First-principles data

Within r2SCAN shifted to the HSE06 gap, Ca2AgZnF8 [No. 2] is found to have a refractive index in the long-wavelength limit of 1.56, an ion-clamped dielectric constant of 2.45, an index of refraction at 589 nm of 1.59, a long-wavelength Δn of 0.122, a birefringence value (Δn) at λ = 589 nm of 0.143 and an Abbe value of 31. Within r2SCAN meta-GGA, YbSeO4 [Cmcm] is found to have a 450 nm reflectance of 12 %, a 550 nm reflectance of 8 %, a 633 nm reflectance of 5 % and a 650 nm reflectance of 5 %. Within r2SCAN meta-GGA, the (100) surface of CeOs2Si2 [I4/mmm] (6.2 Å film) is found to have a workfunction of 4.24 eV. a (310)-oriented Cs2AuH2 surface [No. 64] was studied in r2SCAN+rVV10, where its surface energy σ equals 0.19 J m-2. Within r2SCAN+rVV10 with HSE06 band edges, the point defect F(S) in Mg2Cd3TeS4 [No. 119] (crystallographic site 4f, (x, y, z) = (0, 0.5, 0.64)) is found to have a zero-phonon line for electron capture in charge state 0 of 0.95 eV, a Franck–Condon shift for electron capture at charge 0 of 0.98 eV, a mean phonon energy ħω for electron capture at q = 0 of 10 meV, a lower-bound Huang-Rhys factor for capture of an electron by the defect with charge 0 of 100.1 and a classical barrier height Eb for radiationless electron capture at defect charge 0 of 0.00 eV. Within r2SCAN meta-GGA, SrMgPd [No. 62] is found to have a transition temperature Tc calculated with μ* set to 0.10 of 0.00 K and a transition temperature Tc calculated with μ* set to 0.16 of 0.00 K. Fe2Re4O16(O2)·12H2O [No. 2] was studied in r2SCAN+rVV10, where its shear modulus equals 7 GPa and its Young's modulus (Y) equals 18 GPa. Li2EuSiS4 [No. 121] was studied in r2SCAN meta-GGA, where its E_hull equals 0.0 meV per atom, its cohesive energy Ec equals 4.28 eV/atom and its crystal density equals 3.34 g/cm³. a (001)-oriented Pt4Sn surface [No. 74] (film 14.7 angstroms in thickness) was studied in r2SCAN meta-GGA, where its density of states within about 0.2 eV of the Fermi energy equals 0.799 states/eV per atom. GaAlP2S8 [P222] was studied in r2SCAN meta-GGA, where its powder d_eff equals 0.55 pm/V, its maximum SHG coefficient d for parallel pump and harmonic polarizations equals 0.75 pm/V and its Miller's ratio equals 0.021 pm/V. CaAg2Sb2 [No. 63] was studied in r2SCAN meta-GGA, where its formation energy from the elements equals -0.42 eV/atom. Within r2SCAN meta-GGA, 10H-zinc sulfide is found to have a bulk modulus of 78 GPa. In the lab, ZnS (zincblende, F-43m) shows a bulk modulus of 76.9 GPa (experimental value quoted from literature). orthorhombic perovskite BaTiO3(100) covered by tetragonal La2O2Te(102) was studied in r2SCAN+rVV10, where its work of interfacial separation equals 1.69 J m-2, its minimum distance across the interface d_min equals 1.87 Å and its interfacial dipole equals -1.15 eV. YCo3C [Pm-3m] was studied in r2SCAN meta-GGA, where its Curie temperature (Tc) equals 609 K, its T_MFA equals 740 K, its paramagnetic Curie temperature θp equals 740 K and its spin wave (SW) bandwidth WSW equals 443 meV. BaEu(OH)2Cl2 [No. 156] was studied in r2SCAN+U, where its mean combined spin moment of each Eu atom and the polarization it induces equals 6.99 μB. The point defect H(i) in ordered Mg0.125Zn0.875O [No. 8] (growth conditions most conducive to defect formation) was studied in r2SCAN with HSE06 band edges, where its formation energy in the 0 charge state with the Fermi level at the valence band maximum equals 1.95 eV and its formation energy in the -1 charge state with the Fermi level at the valence band maximum equals 5.46 eV. Within r2SCAN with HSE06 band edges, the point defect Cl(O) in alpha-zinc pyrovanadate [No. 15] (8f position, fractional coordinates 0.22, 0.42, 0.11, synthesis conditions most favouring the defect) is found to have a formation energy in the +1 charge state with the Fermi level at the valence band maximum of -1.50 eV and a formation energy in the 0 charge state with the Fermi level at the valence band maximum of 0.85 eV. K2PaUTe4 [No. 10] was studied in r2SCAN+rVV10, where its formation energy from the elements equals -1.20 eV/atom. Within r2SCAN meta-GGA, inverse spinel magnesium orthotitanate [No. 74] is found to have a crystal density of 3.557 g/cm³, a ⟨dNN⟩ of 1.969 Å, a unit-cell parameter a of 5.932 Å, a lattice constant b of 5.970 Å, a unit-cell parameter c of 8.461 Å and an average of the 6 shortest interatomic distances from the Ti site of 1.976 Å. Measurements on Mg2TiO4 (spinel, Fd-3m) find a density of 3.53 g/cm³ (X-ray density). Rb2OsBr4F2 [No. 12] was studied in r2SCAN+rVV10, where its closest Os–F contact distance equals 1.91 Å, its closest Os–Br contact distance equals 2.51 Å and its closest Rb–F contact distance equals 2.91 Å. Within r2SCAN with HSE06 band edges, the point defect H(i) in cubic hafnium pyrovanadate [No. 205] (growth conditions most conducive to defect formation) is found to have a formation energy for EF in the middle of the band gap of -0.31 eV. Fe3Ge [No. 223] was studied in r2SCAN meta-GGA, where its minimum Fe–Fe interatomic distance equals 2.31 Å and its closest Fe–Ge contact distance equals 2.59 Å. Within r2SCAN meta-GGA, FeNiP4 [No. 10] is found to have a bulk modulus of 161 GPa. Within r2SCAN meta-GGA, Ti (titanium) [No. 63] is found to have a C44 of 49.2 GPa, a C55 of 58.7 GPa and a C66 of 41.2 GPa. Within HSE06 hybrid DFT, Ca2TaN3 [Cmce] is found to have a calculated band-gap energy of 2.96 eV. Within r2SCAN meta-GGA, BaTiPt [No. 129] is found to have a D(EF) with spin-orbit interaction of 1.20 per eV per atom. Within PBEsol with spin–orbit coupling, Li5Tl2 [No. 166] is found to have an rms Fermi velocity of 0.74 ×10⁶ m/s, a ħω_ln of 9.7 meV, a root-mean-square phonon energy ħω_2 weighted by electron–phonon coupling of 20 meV, a λ⟨ω²⟩ of 220 meV², a λ-weighted median phonon energy of 5.9 meV and a maximum phonon energy of 46 meV. Mg6Cu7 [No. 166] was studied in r2SCAN meta-GGA, where its 450 nm reflectance equals 71 %, its 550 nm reflectance equals 80 %, its 633 nm reflectance equals 80 % and its 650 nm reflectance equals 80 %. Mn4FeAl5 [No. 123] was studied in PET-OMat-S (machine-learned potential) (remark: doubtful: it relaxed to a cell whose proportions differ from the given one's by over 8%; without LO-TO splitting), where its ω_max(Γ) equals 344 cm^-1. K3Pm2BiSe6 [No. 12] was studied in r2SCAN+rVV10 shifted to the HSE06 gap (remark: 4f levels left out), where its photon energy at which the direct absorption coefficient reaches 1 μm⁻¹ equals 3.42 eV, its calculated blueshift of the absorption onset from the bandgap equals 0.27 eV, its photon energy at which the direct absorption coefficient reaches 10 μm⁻¹ equals 3.53 eV, its absorption coefficient at 589 nm from direct transitions equals 0.00 per μm and its ideal solar conversion efficiency of a 0.5 micron thick PV cell without phonon-assisted absorption equals 1.4 %. Within r2SCAN with HSE06 band edges, the point defect As(Si) in 8H-silicon carbide (2b site (1/3, 2/3, 0.38), under the growth conditions most favorable for the defect) (remark: further charges may be stable) is found to have a formation energy in the +1 charge state with the Fermi level at the valence band maximum of 0.07 eV and a formation energy in the 0 charge state with the Fermi level at the valence band maximum of 2.68 eV. KZnSb [No. 194] was studied in r2SCAN+rVV10, where its mean atomic volume equals 30.4 A^3/atom. Measurements on KZnSb (P63/mmc) find a volume of 31.24 Å³/atom (diffraction).